compound; symmetry; system; method; remark; result; measured
monoclinic AsS; C2/c; at p = 3 GPa; r2SCAN+D3(BJ); -; "cell parameter a 9.512 angstrom; cell parameter along the b axis 8.749 angstrom; unit-cell edge length c 8.609 angstrom; mass density 4.081 g/cc; mean nearest-neighbour distance 2.228 angstrom"; "AsS (C2/c): a = 9.958, b = 9.311, c = 8.867 Å (single crystal, single-crystal X-ray diffraction, on the paper's own axes); AsS (realgar, P21/c) at ambient pressure: density = 3.48 g/cm³"
trigonal BaIrSiO6; P312; -; r2SCAN meta-GGA; -; "cell parameter a 4.977 angstrom; unit-cell edge length c 5.807 angstrom; mass density 6.047 g/cc; mean nearest-neighbour distance 1.906 angstrom; minimum distance from O to its nearest neighbors 1.793 angstrom; longest O–neighbour distance in the first coordination sphere 1.932 angstrom"; -
orthorhombic La3Rh4Ge4; Immm; -; r2SCAN meta-GGA; -; "cell parameter a 4.192 angstrom; cell parameter along the b axis 4.245 angstrom; unit-cell edge length c 25.35 angstrom; mass density 8.237 g/cc; mean nearest-neighbour distance 2.672 angstrom; minimum distance from Ge to its nearest neighbors 2.461 angstrom"; a = 4.175, b = 4.241, c = 25.234 Å (X-ray diffraction, on the paper's own axes), density = 8.32 g/cm³ (U3Ni4Si4 type)
monoclinic C6H16ClIN2Zn; C2/c; at p = 1 GPa; r2SCAN+D3(BJ); -; "cell parameter a 22.16 angstrom; cell parameter along the b axis 7.027 angstrom; unit-cell edge length c 14.52 angstrom; mass density 2.160 g/cc; mean nearest-neighbour distance 1.249 angstrom; minimum distance from Zn to its nearest neighbors 2.075 angstrom"; -
Pb3O4; Pbam; Ru substituting for Pb (site 2 of 2), 1 in 12; HSE06 hybrid DFT; -; "cell parameter a 7.127 angstrom; cell parameter along the b axis 9.986 angstrom; unit-cell edge length c 3.460 angstrom; change in average atomic volume 0.680 %"; -
9R-BaRuO3; R-3m; -; PBE+D3; -; "cell parameter a 5.739 angstrom; unit-cell edge length c 21.692 angstrom"; a = 5.747, c = 21.602 Å (9R)
monoclinic Cu2ZnSnSe2Te2; C2; uniaxial strain ε = +0.75% along [001]; r2SCAN meta-GGA; -; "cell parameter a 13.19 angstrom; cell parameter along the b axis 5.895 angstrom; unit-cell edge length c 5.946 angstrom; mass density 5.818 g/cc; mean nearest-neighbour distance 2.490 angstrom; minimum distance from Se to its nearest neighbors 2.420 angstrom"; -
monoclinic AgCuZn4; C2/m; -; r2SCAN meta-GGA; -; "cell parameter a 8.956 angstrom; cell parameter along the b axis 3.413 angstrom; unit-cell edge length c 5.786 angstrom; mass density 8.571 g/cc; mean nearest-neighbour distance 2.612 angstrom; conventional unit-cell parameter β 108.5 degrees"; -
hexagonal Sc3Cu2Zn3; P-62m; -; r2SCAN meta-GGA; doubtful: the k-mesh, or the interpolation on it, may be too coarse; "cell parameter a 6.728 angstrom; unit-cell edge length c 3.498 angstrom"; -
CdSiP2; I-42d; +1.2% uniaxial strain along [110]; r2SCAN meta-GGA; -; "cell parameter a 5.730 angstrom; unit-cell edge length c 10.40 angstrom; mass density 3.938 g/cc; mean nearest-neighbour distance 2.334 angstrom; minimum distance from P to its nearest neighbors 2.256 angstrom; longest P–neighbour distance in the first coordination sphere 2.581 angstrom"; "unstrained CdSiP2 (I-42d): a = 5.678 Å; unstrained CdSiP2 (chalcopyrite, I-42d): density = 4 g/cm³"
rhombohedral NaInSe2; R-3m; -; HSE06+D3; -; "cell parameter a 3.925 angstrom; unit-cell edge length c 20.317 angstrom"; a = 3.972, c = 20.89 Å (powder, X-ray diffraction)
orthorhombic LiO2Cl; Cmcm; -; HSE06+D3; -; "cell parameter a 5.137 angstrom; unit-cell edge length c 6.056 angstrom; mass density 2.219 g/cc; mean nearest-neighbour distance 1.657 angstrom; minimum distance from O to its nearest neighbors 1.544 angstrom; longest O–neighbour distance in the first coordination sphere 1.544 angstrom"; -
MnCrB4; P6/mmm; -; DFT (PBEsol); -; "cell parameter a 2.958 angstrom; unit-cell edge length c 11.66 angstrom; mass density 5.643 g/cc; mean nearest-neighbour distance 1.885 angstrom"; -
LiLa2NbO6; P21/c; -0.5% uniaxial strain along [001]; r2SCAN meta-GGA; -; "cell parameter a 5.611 angstrom; cell parameter along the b axis 5.784 angstrom; unit-cell edge length c 9.653 angstrom; mass density 6.126 g/cc; mean nearest-neighbour distance 2.082 angstrom; minimum distance from La to its nearest neighbors 2.387 angstrom"; LiLa2NbO6 (P21/c): a = 5.616, b = 5.767 Å (293 K, neutron powder diffraction, on the paper's own axes)
L10 FePt; -; Cu_Fe, site fraction 1/16; DFT (PBEsol); -; "cell parameter a 2.696 angstrom; unit-cell edge length c 3.697 angstrom; average distance from the impurity site to the 12 nearest atoms 2.679 angstrom; change in average atomic volume 0.015 %"; -
tetragonal SrLaRh5As2; P4/mmm; Zr_La, site fraction 1/4; DFT (PBEsol); -; "cell parameter a 4.163 angstrom; unit-cell edge length c 9.143 angstrom; average distance from the impurity site to the 12 nearest atoms 2.840 angstrom; change in average atomic volume -1.566 %"; -